Computed values

At the r2SCAN+rVV10 level, orthorhombic BaAg$_2$Cl$_6$ (Immm) shows an Ag-site V$_{zz}$ of -5.03 ×10²¹ V/m², a (V$_{xx}$ − V$_{yy}$)/V$_{zz}$ at the Ag site of 0.86, a Ba-site V$_{zz}$ of -4.37 ×10²¹ V/m², a (V$_{xx}$ − V$_{yy}$)/V$_{zz}$ at the Ba site of 0.28, a magnitude of the Ba quadrupole coupling constant of 24.9 MHz and a max. NQR freq. (Ba) of 12.6 MHz.

At the r2SCAN level, normal spinel magnesium indate shows an E_above_hull of 39 meV atom⁻¹, a cohesive energy per atom of 4.69 eV atom⁻¹ and a density ρ of 5.90 g/cc.

According to r2SCAN+rVV10 with HSE06 band edges, the rhombohedral Sb$_2$Te$_2$Se (0001)/monoclinic HfZrO$_4$ (001) [ferroelectric hafnia (100)] interface has a valence band offset (Sb$_2$Te$_2$Se relative to HfZrO$_4$) of 3.44 eV and a conduction band offset (Sb$_2$Te$_2$Se relative to HfZrO$_4$) of -2.07 eV.

According to PBEsol, cubic Fe$_5$Rh$_3$ (Im-3m) has a spin-resolved plasma frequency (majority channel) of 4.5 eV, a majority-spin DOS at E$_F$ of 0.11 per eV per atom, a majority-spin electron–phonon coupling constant λ of 0.076, a λ$_{tr}$ (majority spin) of 0.073, a minority-spin plasma energy of 2.5 eV and a minority-spin density of states at the Fermi level of 0.48 per eV per atom.

According to r2SCAN, YCoGa5 (P4/mmm) has a B$_0$ of 96 GPa.

According to r2SCAN+rVV10, C8H8Br2CdN2S2 (P-1) has a B$_0$ of 14 GPa.

According to r2SCAN, orthorhombic Sr$_2$Bi$_2$O$_5$ (Pnma) (remark: without LO-TO splitting) has a highest phonon wavenumber at q = 0 (without LO–TO splitting) of 665 cm-1.

According to r2SCAN, tetragonal CsKCaF$_4$ (I4mm) has a DOS effective mass m$_d$* of the conduction band of 0.54 m0, an effective density of states at the conduction band edge at 300 K of 1e+19 per cm³, a ΔE to next CB of 1.33 eV, an effective mass of a hole (m*$_h$) of 12 m0, a m$_h$* (DOS) of 25 m0 and a hole effective density of states (Nv) at 300 K of 3.1e+21 per cm³.

At the r2SCAN level, tetragonal Sc$_2$CoAl$_4$Ge$_2$ (I4/mmm) shows a density of states at the Fermi level of 0.22 per eV per atom.

According to r2SCAN+rVV10 shifted to the HSE06 gap, hexagonal FrCaI$_3$ (P6$_3$/mmc) has a refractive index in the long-wavelength limit of 1.87, an ε$_∞$ of 3.50, a n at 589 nm of 1.92, a long-wavelength refractive-index anisotropy of 0.000, a birefringence at a wavelength of 589 nm of 0.000 and a V-number of 25.

According to PBE0, orthorhombic praseodymium scandium oxide (Pnma) has an a-axis length of 5.805 Å, a unit-cell edge length b of 8.041 Å and a lattice parameter c of 5.608 Å. As measured, it has a = 5.78, b = 8.024, c = 5.607 Å (orthorhombic perovskite, Pnma setting, powder X-ray diffraction, on the paper's own axes).

At the HSE06 level, K2LaSbTe4 (P2/m) shows a theoretical VBM–CBM gap of 1.68 eV.